Computed values

r2SCAN+D3(BJ)-ATM run on antifluorite Rb2Se (110) surface, thickness t = 23.0 Å finished: surface energy = 0.29 J/m2
mBJ run on tetragonal Ca2TiZrO6 [P4/mmm, No. 123], at 2 GPa (remark: doubtful) finished: hole mass (harmonic mean over directions) = 1.574 m_e
MACE-MPA-0+D3(BJ) (machine-learned potential) run on monoclinic GaTe, 2D form, thickness 1 layer finished: cleavage energy = 0.33 J/m2
r2SCAN+D4 run on alpha-TiNI [Pmmn] finished: volume = 21.1 Å³/atom; vs experiment: volume = 20.68 Å³/atom (diffraction)
HSE06+D3 run on trigonal CuScTe2 [P3m1, No. 156] finished: theoretical band gap = 0.80 eV
HSE06 hybrid DFT run on tetragonal Mn7SiO12 [P4_2/nmc, No. 137] finished: theoretical least direct gap = 2.10 eV, density = 4.84 g/cm³; vs experiment: Mn7SiO12 (braunite, I41/acd): density = 4.8 g/cm³
r2SCAN meta-GGA run on PbInNbS2 [R3m] finished: net moment = 0.00 μB/atom
r2SCAN meta-GGA run on monoclinic KAuS2 [C2/m, No. 12] finished: net moment = 0.00 μB/atom
DFT (PBE) run on half-Heusler TiNiSn [F-43m, No. 216], at 5 GPa finished: mean electron mass = 0.75 m_e; vs experiment: TiNiSn (half-Heusler, F-43m): electron mass = 1.9 m_e (polycrystal, 1.3e+19 carriers per cm³, 298 K, density-of-states, derived from Seebeck coefficient and carrier density, minor Ti6Sn5 and Sn phases, Seebeck and Hall)
DFT (PBEsol) run on hexagonal KCoNiIn9 [P-6m2, No. 187], (10-10) in-plane biaxial strain of +1.2% (remark: doubtful: the k-mesh, or the interpolation on it, may be too coarse) finished: density of states within about 0.4 eV of the Fermi level = 0.335 states/eV per atom
r2SCAN meta-GGA run on TlI-type AgCl finished: net moment = 0.00 μB/atom
DFT (PBEsol) run on tetragonal RuAl2 [I4/mmm, No. 139] finished: elastic Debye temperature = 625.3 K; vs experiment: RuAl2 (orthorhombic TiSi2 type, Fddd): Debye temperature = 520 K (ceramic, from elastic constants, ultrasonic pulse echo)
r2SCAN meta-GGA run on tetragonal KYCu2O4 [P4/mmm, No. 123] finished: density = 5.10 g/cm³, energy above competing phases = 4 meV/atom, cohesive energy = 4.91 eV/atom
HSE06@PBE run on tetragonal InGa2AlAs4 [P-42m, No. 111] finished: theoretical smallest direct gap = 1.186 eV
r2SCAN meta-GGA run on BaPaNi2P2 [P-3m1] finished: density = 7.84 g/cm³, cohesive energy = 5.17 eV/atom, states at Fermi level = 0.62 per eV per atom
DFT-LDA run on trigonal In3BN4 [P3m1, No. 156] finished: theoretical smallest direct gap = 0.265 eV